{"formula": "phi-Mn3Al10", "xc": "DFT-r2SCAN", "bulk modulus [GPa]": 102}
{"formula": "Y5Nb2O12", "sg": "#12", "xc": "DFT-r2SCAN", "bulk modulus [GPa]": 161}
{"formula": "Ta3Nb4Pd", "sg": "#47", "xc": "DFT-r2SCAN", "bulk modulus [GPa]": 193}
{"formula": "BaCO3", "sg": "P-62m", "xc": "DFT-r2SCAN", "bulk modulus [GPa]": 67, "experiment": "BaCO3 (Pnma): bulk modulus = 48 GPa (powder, high-pressure X-ray diffraction)"}